We ran r2SCAN on RbLiB2O4 [P21] and found that its volume per atom is 12.8 Å^3/atom. When TlBSe3 [Cc] is calculated with HSEsol, the volume per atom is 23.9 Å^3/atom. In experiments on TlBSe3 (Cc), the volume is 24.00 Å³/atom (diffraction). When tantalum monoboride [Cmcm] is calculated with BLYP, the volume per atom is 11.7 Å^3/atom. Experiment gives it a volume of 11.21 Å³/atom (diffraction). We ran r2SCAN on intermetallic RhSn2 [Fm-3m] and found that its volume per atom is 21.3 Å^3/atom. In experiments on RhSn2 (I4/mcm), the volume is 19.37 Å³/atom (diffraction).